First-principles data

MnPd₅In₄ intermetallic (space group P4/mmm) | DFT (r2SCAN) | interband ε2 at 3 eV 8.1 | interband ε2 at 5 eV 7.1
Ca6MgO7 (space group R-3) | hybrid DFT (HSE06) | calculated band-gap energy 5.5 eV
KTaO3 (space group Pm-3m), +1% uniaxial strain along [111] | PET-OMAD-S (machine-learned potential) | volume 13 Å3/atom; vs observed: unstrained KTaO3 (Pm-3m): volume 12.69 Å³/atom (298 K, diffraction)
lanthanum nickel tin antimonide (La₂Ni₄Sn₃Sb) (space group P4̄m2) | DFT (r2SCAN) | volume-specific absorption cross-section σ_abs/V of a small sphere in H₂O (400–700 nm) 18 μm²/μm³ | volume-specific absorption cross-section σ_abs/V of a small sphere in H₂O (700–1350 nm) 8.1 μm²/μm³